We ran r²SCAN on YRbO2 [R-3m, rhombohedral] and found that its rms displacement along one axis at 0 K (Rb) is 0.047 Å, its rms displacement along one axis at 0 K (Y) is 0.035 Å and its rms displacement along one axis at 0 K (O) is 0.058 Å.

When Ag3Sn2GeTe6 [C2/m] is calculated with r2SCAN+rVV10, the elastic constant (C44) is 42.1 GPa, the elastic constant (C55) is 24.6 GPa, the elastic constant (C66) is 21.5 GPa, the elastic constant (C15) is 9.8 GPa, the elastic constant (C25) is -5.1 GPa and the elastic constant (C35) is -2.4 GPa.

We ran r2SCAN+rVV10 on CsRb2AlSb2 [Ibam] and found that its quadrupole coupling size (Rb) is 19.1 MHz, its highest NQR line (Rb) is 10.2 MHz, its field gradient Vzz (Al) is 0.21 ×10²¹ V/m², its field gradient's asymmetry (Al) is 0.65, its quadrupole coupling size (Al) is 0.744 MHz and its highest NQR line (Al) is 0.209 MHz.

When Rh3CrTi4 [P4/mmm, tetragonal] is calculated with r²SCAN, the reflectance (450 nm) is 49 %, the reflectance (550 nm) is 49 %, the reflectance (633 nm) is 50 % and the reflectance (650 nm) is 51 %.

When a (011)-oriented surface of CuKSe2 [Pmmm, orthorhombic] is calculated with r2SCAN+rVV10, the surface energy is 0.3 J/m².

When CoNi2RhIr [P21/m] is calculated with r²SCAN, the states at the Fermi level is 1.05 per eV per atom.

When SnCa3Br8 [R-3m, rhombohedral] is calculated with r2SCAN+rVV10, the theoretical least direct gap is 2.79 eV and the theoretical band gap with spin-orbit coupling is 2.50 eV.

When glassy 76HfO2–24TiO2 (mol%) is calculated with r2SCAN+rVV10 (remark: a learned potential made the glass), the harmonic heat capacity (500 K) is 0.371 J/(g K) and the harmonic heat capacity (600 K) is 0.384 J/(g K).

When Ba8As5 [C2/m, monoclinic] is calculated with r2SCAN+rVV10, the log moment slope with log volume is -0.56 and the hydrostatic bulk modulus is 14.4 GPa.

When NiFrBr3 [P6_3/mmc, hexagonal] is calculated with r2SCAN+U+rVV10, the mean Bader charge (Fr) is 0.87 e, the mean Bader charge (Ni) is 1.02 e and the mean Bader charge (Br) is -0.63 e.

When CrOCl [Pmmn, orthorhombic] is calculated with vdW-DF3-opt2, the lattice constant a is 3.159 Å, the lattice constant b is 3.853 Å and the lattice constant c is 7.683 Å. When it is measured, a = 3.179 Å (on the paper's own axes).

We ran r2SCAN+rVV10 on cubic Fe (110) on top of rhombohedral Ba3As2O8 (01-12) (remark: this method failed a lab check: work of separation) and found that its work of separation is 0.969 J/m².

When holes in Ba2SrSeO6 [Fm-3m] is calculated with HSE06 with spin–orbit coupling, the highest power factor over relaxation time (300 K) is 34 ×10¹⁰ W/(m K² s), the highest power factor over relaxation time (600 K) is 51 ×10¹⁰ W/(m K² s) and the highest power factor over relaxation time (900 K) is 57 ×10¹⁰ W/(m K² s).

We ran r²SCAN on Pt6FeV2 [P-62m, hexagonal] and found that its states at the Fermi level is 0.63 per eV per atom.

When ZnAg2GeTe4 [I-4, tetragonal] is calculated with r2SCAN+rVV10, the rms displacement along one axis at 0 K (Ag) is 0.053 Å, the rms displacement along one axis at 0 K (Zn) is 0.052 Å, the rms displacement along one axis at 0 K (Ge) is 0.044 Å and the rms displacement along one axis at 0 K (Te) is 0.042 Å.

We ran HSE06 on the (110) surface of MgSO4 [I41/amd] (11.6 Å film) and found that its mean distance to the nearest neighbour is 1.585 Å, its distance between the film's outermost nuclei is 11.11 Å and its shortest distance between two atoms is 1.464 Å.

We ran r²SCAN on Ca2SnTe3 [Immm] and found that its lattice constant a is 4.519 Å, its lattice constant b is 6.385 Å, its lattice constant c is 13.62 Å, its density is 4.917 g/cm³, its mean distance to the nearest neighbour is 3.193 Å and its shortest distance from Sn to its first shell of neighbours is 3.192 Å.

When C17H23Cl2N3O2Zn [P1, triclinic] is calculated with r2SCAN+rVV10, the bulk modulus is 11 GPa.

When CdTl2LiCl5 [Cmc2_1, orthorhombic] is calculated with r2SCAN+rVV10, the formation energy is -1.5 eV per atom.

When LuBa3Sb3 [C2/c, monoclinic] is calculated with r2SCAN+rVV10, the energy above hull is 0.0 meV/atom, the cohesive energy is 4.10 eV/atom, the density is 5.97 g/cm³ and the formation energy with spin-orbit coupling is -1.295 eV/atom.

We ran r²SCAN on AuNdGe [P6_3mc, hexagonal] and found that its highest phonon frequency is 218 cm-1, its mean phonon frequency is 111 cm-1, its Debye temperature of the mean phonon frequency is 214 K, its widest phonon gap is 42 cm-1, its zero point energy is 20.7 meV/atom and its isochoric specific heat at 298 K is 0.176 J/(g K).

When Ce3MnGaS7 [P63] (at 600 K) is calculated with r²SCAN, the frequency below which heat is carried (50%) is 34 cm-1 and the frequency below which heat is carried (90%) is 78 cm-1.

We ran r²SCAN on ReLiNa4O6 [C2/m, monoclinic] and found that its hole mass (at 6° from [101]) is 2.9 m_e, its hole mass (at 5° from [10−1]) is 6.9 m_e and its hole mass (along b) is 42 m_e.

We ran r²SCAN on TiHfCSb [P-3m1, trigonal] and found that its width of hyperbolic range is 0.00 eV and its mean interband ε2 from 800 to 2500 nm is 33.

We ran r2SCAN+rVV10 on UMg2Tl3Te6 [C2/m, monoclinic] and found that its energy above hull is 17 meV/atom, its cohesive energy is 3.37 eV/atom, its density is 7.17 g/cm³ and its formation energy with spin-orbit coupling is -0.702 eV/atom.

When Ga2ZnIrSc4 [R-3m, rhombohedral] is calculated with r²SCAN, the mean Bader basin volume (Sc) is 11.3 Å³, the mean Bader basin volume (Ir) is 29.6 Å³, the mean Bader basin volume (Zn) is 22.0 Å³ and the mean Bader basin volume (Ga) is 23.5 Å³.

We ran r2SCAN with spin–orbit coupling on electrons in β-Ag2Te [P21/c] (remark: The undoped crystal's own electrons and holes change the coefficient by 10 μV/K or more up to 10¹⁹ per cm³ at 300 K, up to 10¹⁹ at 600 K and up to 10²⁰ at 900 K, and the second set's often at heavier doping and lower temperature too. Those values, of which some even have their sign reversed, hang on the overlap, and on giving electrons and holes the same relaxation time. r2SCAN can close a real gap. HSE06 gives these bands a gap of 0.03 eV) and found that its Seebeck coefficient at 900 K (doping 1e+18 per cm³) is -2 μV/K, its Seebeck coefficient at 900 K (doping 1e+19 per cm³) is -12 μV/K and its Seebeck coefficient at 900 K (doping 1e+20 per cm³) is -63 μV/K.

We ran r²SCAN on a (001)-oriented surface of In2ZnRh4Y [P4/mmm, tetragonal] (top layer a half layer of ZnIn, then 2 Rh) and found that its outer atoms move out from slab middle (Zn) is -0.38 Å and its outer atoms move out from slab middle (In) is 0.01 Å.

We ran r²SCAN on AlCo2Ca2C [Immm, orthorhombic] and found that its volume is 18 Å³ per atom.

When Mo3ReS7Se [P3m1, trigonal] is calculated with HSE06+D3(BJ), the density of states within about 0.4 eV of the Fermi level is 0.205 states/eV per atom, the spin polarisation near the Fermi level is 39.65 % and the largest spin moment on one atom is 0.648 μB.

When LiSr3RuO6 [R-3c] is calculated with r²SCAN, the highest phonon frequency is 679 cm-1, the mean phonon frequency is 296 cm-1, the Debye temperature of the mean phonon frequency is 569 K, the widest phonon gap is 63 cm-1, the zero point energy is 55.1 meV/atom and the isochoric specific heat at 298 K is 0.484 J/(g K).

When BeCdO2 [Pna2_1, orthorhombic] is calculated with r²SCAN (remark: signs depend on the cell's orientation), the ions' part of the Pockels coefficient (r33) is 1.06 pm/V, the ions' part of the Pockels coefficient (r13) is -0.88 pm/V, the ions' part of the Pockels coefficient (r51) is -0.74 pm/V, the ions' part of the Pockels coefficient (r23) is -0.93 pm/V and the ions' part of the Pockels coefficient (r42) is -0.68 pm/V.